Computed values

## Br2Cl4Cs2Ru (space group I4/mmm, no. 139)
DFT (r2SCAN) results
volume per atom: 31.8 Å³ per atom

## AmLi4Sb2 (space group R-3m, no. 166)
DFT (r2SCAN) results
electron occupation of the 6d subshell per americium atom: 1.8
electron occupation of the 5f subshell per americium atom: 6.9
band center ε_5f − EF of occupied Am states: -0.46 eV
electron occupation of the 5s subshell per antimony atom: 1.5
band center ε_5s − EF of occupied Sb states: -9.40 eV
electron occupation of the 5p subshell per antimony atom: 4.4

## β-silicon nitride, Al–Ti complex (AlSi–TiSi)
hybrid DFT (HSE06) results
remark: shallow levels aren't counted
max. stable charge state: 0 e
min. stable charge state: -2 e

## AlNOZn (space group Pca2_1, no. 29)
r2SCAN shifted to the HSE06 gap results
calculated onset–gap separation (E_onset − E_gap): 0.04 eV
optical absorption edge at 10 μm⁻¹ (direct transitions only): 3.98 eV
α at 589 nm (direct transitions only): 0.00 per μm
maximum theoretical PV efficiency for a 0.5-micrometer-thick absorber (direct absorption only): 7.5 %

## AlRhRuSc (space group Pmmm, no. 47)
DFT (r2SCAN) results
spectral position of the reflectivity minimum: 700 nm
dip reflectivity R_dip: 38 %

## ZnAu2F8 (space group C2/m)
BEEF-vdW results
remark: doubtful
directionally averaged hole effective mass (harmonic mean): 4.344 m₀

## BaLaAgTe2Se (space group Cmcm)
r2SCAN+rVV10 shifted to the HSE06 gap results
long-wavelength refractive index: 2.72
high-frequency relative permittivity: 7.41
RI at 589 nm: 3.09
double refraction at long wavelengths: 0.048
birefringence value (Δn) at λ = 589 nm: 0.126
optical absorption edge at 1 μm⁻¹ (direct transitions only): 2.20 eV

## B2LaMn2 (space group I4/mmm, no. 139)
DFT (r2SCAN) results
manganese site moment: 2.25 Bohr magnetons
boron site moment: -0.21 Bohr magnetons

## Br5CdKSr (space group C2/c, no. 15)
hybrid DFT (HSE06) results
calculated VBM–CBM gap: 4.56 eV

## CNNaO (space group R3m, no. 160)
WC results
formation energy: -0.95 eV per atom
experiment: formation enthalpy -405 kJ/mol (298.15 K, critically evaluated thermochemical data)

## Sc2CoRh (space group P4/mmm)
DFT (r2SCAN) results
spectral position of the reflectivity minimum: 540 nm
dip reflectivity R_dip: 40 %

## Ca4Ag3Sn (space group Pmm2), 119Sn Mössbauer spectrum
DFT (r2SCAN) results
Sn Mössbauer isomer shift with respect to CaSnO3 or SnO2: 2.01 mm/s
Mössbauer quadrupole splitting of tin: -1.16 mm/s
electric field gradient Vzz at Sn: 13.8 ×10²¹ V/m²
Sn-site field-gradient asymmetry parameter: 0.28